Simulation summary

ordered ZnSe0.5S0.5 in R3m, no. 160, F at the S position (F(S)), Δμ at the growth limit of lowest defect ΔHf / r2SCAN with HSE06 band edges / formation energy with Fermi level at valence band top (charge +1): -0.26 eV / formation energy with Fermi level at valence band top (charge -1): 3.70 eV
ordered Al0.5Ga0.5 in R-3m, no. 166, ε_biax = -1.5% in the (0001) plane / DFT-r2SCAN / density of states within about 0.2 eV of the Fermi level: 0.369 states/eV per atom / mean Fermi velocity: 14.87 10⁵ m/s
CaCu2AlS4 in I-42m, on the lattice of CaAg2AlS4 / MS2 (remark: doubtful: the average over energy may be far from the value at the Fermi level itself, and can even change the other way) / density of states within about 0.2 eV of the Fermi level: 0.362 states/eV per atom
Ca4PdPt in P4/mmm, no. 123 / DFT-r2SCAN / interband ε2 (3 eV): 3.3 / interband ε2 (5 eV): 3.6
SrPt2Si in P6222, no. 180 / DFT-r2SCAN / electrons per atom (filled shells, Pt 5d): 9.1 / band centre from the Fermi level (filled shells, Pt 5d): -3.64 eV / electrons per atom (filled shells, Si 3p): 3.0 / band centre from the Fermi level (filled shells, Si 3p): -3.95 eV
BaAu10In2 in Fmmm, no. 69 / DFT-r2SCAN / field gradient Vzz (Ba): -0.67 ×10²¹ V/m² / quadrupole coupling size (Ba): 3.83 MHz / highest NQR line (Ba): 2.14 MHz / field gradient Vzz (In): -1.02 ×10²¹ V/m² / field gradient's asymmetry (In): 0.45
C30H28CuN8O6S2 in P-1, (1-11) surface, ending in H (out of C2H2) over H (out of CH), O, half a plane of C4H6, H, C (out of CH), H, H2N, C2H (out of C2H2) and C, from the bulk band edges / DFT-HSE06 / surface ionization energy: 6.35 eV
silicon-I, Bi–Bi complex (Bi(Si)–Bi(Si)) / DFT-r2SCAN / binding energy (positive if they attract) (Bi_Si(+1) + Bi_Si(+1) → Bi_Si–Bi_Si(+2)): -0.43 eV
9R-barium ruthenate, -1.2% axial strain in the [11-20] direction / DFT-r2SCAN / energy relative to the unstrained cell: 0.953 meV/atom / uniaxial stress, positive in tension: -1.844 GPa
C20H12F2N4O4 in C2/c / HSE06+D3(BJ) / calculated smallest direct gap: 2.510 eV
Fe(110)/CaO(100) contact / r2SCAN+rVV10 with HSE06 band edges (remark: this method failed a lab check: a barrier's change between two metals on one substrate) / electron barrier: 1.90 eV / hole barrier: 3.41 eV
chalcopyrite zinc silicon phosphide / r2SCAN+rVV10 / bulk modulus: 96 GPa; vs experiment: bulk modulus 97.5 GPa (powder)
CaLa2O4 in Pnma, no. 62 / DFT-r2SCAN / electrons per atom (filled shells, La 5d): 1.2 / band centre from the valence band top (filled shells, La 5d): -1.97 eV / electrons per atom (filled shells, La 4f): 0.2 / band centre from the valence band top (filled shells, La 4f): -1.09 eV / electrons per atom (filled shells, O 2p): 4.9 / band centre from the valence band top (filled shells, O 2p): -1.39 eV
ordered Cd0.2Zn0.8Se in I-4m2, no. 119 / r2SCAN+rVV10 / largest acousto-optic figure of merit for longitudinal sound: 7.12 10⁻¹⁵ s³/kg / largest Brillouin figure n⁷p²/ρv: 29.7 10⁻⁹ m² s/kg / change of the mean refractive index with pressure: -3.45 10⁻³ per GPa / largest stress-optic coefficient: 24.4 per TPa
Zn3CoAl8O16 in P-4m2, no. 115 / r2SCAN+U / mean on site force constant (Zn): 203 N/m / mean on site force constant (Co): 233 N/m / mean on site force constant (Al): 333 N/m / mean on site force constant (O): 281 N/m
TbCd3 in Cmcm, no. 63 / DFT-r2SCAN / elastic constant (C11): 68.2 GPa / elastic constant (C12): 59.6 GPa / elastic constant (C13): 53.0 GPa / elastic constant (C22): 97.7 GPa / elastic constant (C23): 31.9 GPa / elastic constant (C33): 124 GPa
K3(SeO4)F in I4/mcm, no. 140 / DFT-HSE06 / electronic permittivity: 2.27 / refractive index: 1.51 / birefringence: 0.010 / reflectance below the gap: 0.041 / electronic polarisability: 10.8 Å³ per formula unit
Ta2NiB2 in P4/mbm / DFT-r2SCAN / states at the Fermi level per eV per atom of its element (Ta 5d): 0.61 / states at the Fermi level per eV per atom of its element (Ni 3d): 0.78 / states at the Fermi level per eV per atom of its element (B 2p): 0.11
Ca4PtGa3 in Pmm2, no. 25 / PBEsol with spin–orbit coupling / resistivity at 300 K (a): 36 μΩ cm / resistivity at 300 K (b): 38 μΩ cm / resistivity at 300 K (c): 120 μΩ cm
Ca2PdSnO6 in P21/c / DFT-r2SCAN / bulk over shear modulus: 2.10 / longitudinal sound speed: 6.99 km/s / transverse sound speed: 3.77 km/s / mean sound speed: 4.21 km/s / Debye temperature: 549 K / minimum lattice thermal conductivity: 1.6 W/(m K)
NaGe3P3 in Pmc21, no. 26 / DFT-r2SCAN / electron mass (along c): 0.34 m_e / electron mass (along a): 0.43 m_e / electron mass (along b): 0.50 m_e
scheelite-structured HfGeO4(001) with a Pd(001) overlayer / r2SCAN+rVV10 / spacing: 2.02 Å
CaGa2P2 in P63/mmc, no. 194, As at the P position (As(P)), Δμ at the growth limit of lowest defect ΔHf / r2SCAN with HSE06 band edges / formation energy with Fermi level at valence band top (charge 0): 0.04 eV
vanadyl molybdate in Cm, no. 8, 300 K / r2SCAN+U / cubic forces at classical thermal displacements percent of harmonic: 16 / four phonon percent of heat carrying phonons scattering: 10 / tunnelling percent of conductivity: 4
ordered In0.5Al0.5Se in R3m, no. 160 / DFT-PBEsol / lattice constant a: 3.715 Å / lattice constant c: 22.67 Å / density: 5.512 g/cm³ / mean distance to the nearest neighbour: 2.723 Å
LaFeSi2 in P21/m, no. 11 / DFT-r2SCAN / bulk modulus: 94 GPa
Yb2CoNi3Si4 in C222, no. 21 / TM (remark: 4f moments left out) / density of states within about 0.4 eV of the Fermi level: 0.584 states/eV per atom / spin polarisation near the Fermi level: 6.48 % / largest spin moment on one atom: 0.545 μB
carbon in P63/mmc, no. 194 / r2SCAN+rVV10 / interband ε2 (0.5 eV): 15 / interband ε2 (0.75 eV): 14 / interband ε2 (1 eV): 9.2 / interband ε2 (1.25 eV): 7.5 / interband ε2 (1.5 eV): 6.7 / interband ε2 (2 eV): 5.6
HfO2(011) (Pbca)/WC(11-20) stack / r2SCAN+rVV10 (remark: an idealized interface; this method failed its lab check) / inverse interface capacitance with frozen ions: 0.5 m²/F / added equivalent oxide thickness with frozen ions: 0.2 Å
SrMg2Ag9 in R-3m / DFT-r2SCAN / states at the Fermi level per eV per atom of its element (Sr 4d): 0.37 / states at the Fermi level per eV per atom of its element (Ag 4d): 0.028
Co3RhSb4 in P2/m, no. 10 / DFT-r2SCAN / states at the Fermi level: 0.49 per eV per atom
Sr2Ag4In5 in Fmmm, no. 69 / DFT-r2SCAN / unscreened plasma energy of free electrons: 4.37 eV / least unscreened plasma energy over polarisations: 4.13 eV / lowest plasmon: 9.98 eV / plasmonic quality −ε1/ε2 at 633 nm: 0.66 / sunlight absorbed by an opaque piece: 30 % / daylight through a 10 nm film: 28 %